Simulation summary

r2SCAN gives hexagonal Ir3 Mg2 Sn1 [P6<sub>3</sub>/mmc] a mean atomic volume of 17.4 Å³ per atom.
r2SCAN+rVV10 gives monoclinic GaAlO3 [C2/m] a mean atomic volume of 9.9 Å³ per atom.
rVV10 predicts that antifluorite sodium sulphide [Fm-3m] (+2% biaxial strain in the (001) plane) has a mean atomic volume of 23.7 Å³ per atom. When unstrained Na2S (Fm-3m) is measured, the volume is 23.39 Å³/atom (diffraction).
PET-OMAD-S+D3(BJ) (machine-learned potential) gives zinc blende gallium(III) phosphide (-1% biaxial strain in the (001) plane) a mean atomic volume of 19.3 Å³ per atom. In experiments on unstrained GaP (F-43m), the volume is 20.24 Å³/atom (diffraction).
PET-OMAD-S (machine-learned potential) predicts that tetragonal lithium indium oxide [I4<sub>1</sub>/amd] has a mean atomic volume of 10.9 Å³ per atom.
r2SCAN gives hexagonal Mg3 N1 [P6<sub>3</sub>22] a mean atomic volume of 16.1 Å³ per atom.
r2SCAN+U predicts that tetragonal F19 Mn4 Rb8 [P4mm] has a mean atomic volume of 18.9 Å³ per atom.
r2SCAN gives CsB6 [Pm-3m] a mean atomic volume of 11.7 Å³ per atom.
PBEsol predicts that tetragonal Al1 In1 Pt5 [P4/mmm] has a mean atomic volume of 16.0 Å³ per atom.
r2SCAN+rVV10 gives ZnIBr [Cc] a mean atomic volume of 32.5 Å³ per atom.
WC gives TiAl3 [Cmmm] a mean atomic volume of 15.9 Å³ per atom.
r2SCAN gives monoclinic As1 Cd1 Li1 S3 [Cc] a mean atomic volume of 21.9 Å³ per atom.
PBEsol predicts that rock salt lead(II) selenide (-2% uniaxial strain along [001]) has a mean atomic volume of 27.9 Å³ per atom. When unstrained PbSe (Fm-3m) is measured, the volume is 28.45 Å³/atom (120 K, diffraction).
vdW-DF2 gives cubic Ga1 Li1 [Fd-3m] (-2% biaxial strain in the (001) plane) a mean atomic volume of 17.1 Å³ per atom. Experiment gives unstrained Ga1 Li1 (Fd-3m) a volume of 14.54 Å³/atom (diffraction).
PBE predicts that Hf2Ge [I4/mcm] has a mean atomic volume of 19.6 Å³ per atom.
BEEF-vdW gives orthorhombic B2 Os2 Re1 Y1 [Cmmm] a mean atomic volume of 13.7 Å³ per atom.
PBEsol gives LiIrO3 [R3c] a mean atomic volume of 9.6 Å³ per atom.
r2SCAN+rVV10 gives TlCaCl3 [Pnma] a mean atomic volume of 28.4 Å³ per atom.
HSE06 gives CuBO2 [Cc] a mean atomic volume of 12.8 Å³ per atom.
r2SCAN gives Zr4PdSb [I422] a mean atomic volume of 21.5 Å³ per atom.
r2SCAN+U gives rhombohedral Ge1 O3 V1 [R-3] a mean atomic volume of 10.1 Å³ per atom.
MACE-MPA-0 (machine-learned potential) predicts that rock salt scandium antimonide [Fm-3m] has a mean atomic volume of 25.6 Å³ per atom. Measurements on ScSb (Fm-3m) find a volume of 25.05 Å³/atom (diffraction).
r2SCAN predicts that hexagonal Bi2 Mn3 Pb1 [P6<sub>3</sub>/mmc] has a mean atomic volume of 23.8 Å³ per atom.
r2SCAN+rVV10 gives orthorhombic Cs1 Na1 P2 Pt1 [Cmcm] a mean atomic volume of 24.9 Å³ per atom.